With r2SCAN+U, we obtain for CoMg₆CuO₈ (P4/mmm) a μ_Cu of 0.65 Bohr magnetons.
Calculations on Mo2(PO4)(P2O7) (C2) with r2SCAN+U yield a convex hull distance ΔE_hull of 20 meV/atom and a volumetric mass density of 3.54 g/cm3.
With r²SCAN, we obtain for Y₃C₅ (P4/mmm) an Y 4d orbital occupancy per atom of 1.8, an E_F-referenced center of mass of the occupied Y 4d partial DOS of -3.56 eV, a C 2p orbital occupancy per atom of 3.2 and an E_F-referenced center of mass of the occupied C 2p partial DOS of -4.77 eV.
Calculations on VCeO₄ (P2/c) with r²SCAN yield a highest magnetic moment on any atom of 0.49 Bohr magnetons, a volume magnetization μ_0M of 0.16 T and an energy gain of the FM state over the most stable alternative spin configuration of 4 meV per magnetic atom.
With r²SCAN, we obtain for GeNb3O6 (P63/mcm) a real part of the dielectric function at 633 nm of 9.6 and an imaginary permittivity ε″ at 633 nm of 0.58.
With r²SCAN, we obtain for Ru₃TaGe₂ (P4/mmm) a C11 of 363 GPa, a C12 of 152 GPa, a C13 of 204 GPa, a C33 of 364 GPa, a C44 of 66.2 GPa and a C66 of 92.5 GPa.
With r²SCAN, we obtain for SrIrZn (Imma) a free-carrier plasma frequency of 3.32 eV, a root mean square (RMS) electron velocity on the Fermi surface of 3.89 ×10⁵ m/s, a λ × ρ_0 of 19.3 ×10⁻¹⁶ Ω m², a minimum plasma frequency of 3.22 eV, a max. plasma freq. of 3.51 eV and a resistivity scaling figure of merit ρλ for the best axis of 18.0 ×10⁻¹⁶ Ω m².
With SevenNet-0 (machine-learned potential), we obtain for Sn₅Ge₃Si₂ (R3m) a lowest q = 0 optical phonon frequency ν_opt (minus sign if imaginary) of 24.39 cm⁻¹.
With r2SCAN+rVV10, we obtain for neutral V_Te in PdCu₂Te₆ (P2₁/c) (tellurium-rich environment) a defect formation energy of 0.86 eV.
Calculations on Hg₃ZnCu₄La₂ (C222) with GGA-PBEsol yield a longitudinal sound velocity v_l (polycrystalline) of 3.342 km s⁻¹, an aggregate shear-wave velocity V_S of 1.413 km s⁻¹ and a Debye temperature (elastic) of 176.3 K.
Calculations on Re_Ti in hexagonal TiB₂ (1/8 substitution) with DFT-LDA yield a DOS near E_F (about ±0.4 eV) of 0.253 states/eV per atom.
Calculations on a (001)-oriented surface of AlPdNi₄P (P4/mmm) (2 Ni termination above P) with r²SCAN yield a WF of 5.03 eV.
With r²SCAN, we obtain for CoMgLa₂ (C2/m) a CIE L* of 79, a CIELAB red-green coordinate a* of 1, a b* of 0.00 and a CIELAB chroma of 1.
Calculations on ZrPbCl₆ (C2/m) with r2SCAN shifted to the HSE06 gap + spin-orbit coupling yield a direct absorption onset at α = 1 μm⁻¹ of 3.83 eV, a calculated offset of the absorption onset above the band gap of 0.00 eV, a direct absorption onset at α = 10 μm⁻¹ of 3.99 eV, an α_dir(589 nm) of 0.00 per μm and an ideal solar cell efficiency η (thickness L = 0.5 μm, direct absorption) of 0.2 %.
With r²SCAN, we obtain for Au₆Pd₇Ca₄ (Im3̄m) a heat of formation of -0.59 eV per atom.
Calculations on Mg₆Ge₂Si (Immm) with GW (G0W0@r2SCAN) yield a calculated minimum direct band gap of 1.03 eV, a quasiparticle weight at the valence band maximum of 0.76, a quasiparticle weight at the conduction band minimum of 0.78, a calculated band gap with SOC of 0.72 eV and a calculated min. direct gap (incl. SOC) of 1.03 eV.
With r2SCAN+rVV10, we obtain for CrTeS (P3m1) (T = 300 K) a phonon frequency at 50% of cumulative κ_lat (grain size 100 nm) of 53 cm⁻¹ and a phonon frequency at 90% of cumulative κ_lat (grain size 100 nm) of 92 cm⁻¹.
Calculations on Sn₄AuPt₃Sr₂ (P4̄m2) with r²SCAN yield an orbital-resolved DOS at E_F for Sr 4d (eV⁻¹ per Sr atom) of 0.42, an orbital-resolved DOS at E_F for Pt 5d (eV⁻¹ per Pt atom) of 0.24, an orbital-resolved DOS at E_F for Au 5d (eV⁻¹ per Au atom) of 0.11, an orbital-resolved DOS at E_F for Sn 5s (eV⁻¹ per Sn atom) of 0.039 and an orbital-resolved DOS at E_F for Sn 5p (eV⁻¹ per Sn atom) of 0.45.
With HSE, we obtain for Al_La in amorphous lanthanum-aluminum-oxygen (20 at.% La, 20 at.% Al and 60 at.% O) (remark: this method failed its lab check; a learned potential made the glass; the carrier often lies away from the defect) a standard deviation of the (+1/0) charge transition level above the VBM across sites of 0.18 eV and a standard deviation of the (0/-1) charge transition level above the VBM across sites of 0.35 eV.
Calculations on Ti₆O (P3̄1c) (+1.2% equibiaxial strain in (101̄0)) with r²SCAN yield a volume of 15.4 Å3/atom. When unstrained Ti6O (P-31c) is measured, the volume is 15.49 Å³/atom (diffraction).
With HSE, we obtain for ReAcCaO₆ (P312) a calculated band-gap energy of 3.40 eV.
Calculations on Sn₃O₄ (P2₁/c) with r2SCAN+rVV10 yield a lowest q = 0 optical phonon frequency ν_opt (minus sign if imaginary) of 77.19 cm⁻¹.
With HSE, we obtain for a (112̄0)-oriented surface of RhLa₂As₂ (P6₃/mmc) (4.2 Å thick film) a DOS near E_F (about ±0.2 eV) of 0.612 states/eV per atom.
Calculations on NpAgK₂Cl₈ (P2/m) with r2SCAN+rVV10 yield an electron effective mass m_e* along the b direction of 0.62 mₑ and an effective electron mass at 20° to the a* axis of 17 mₑ.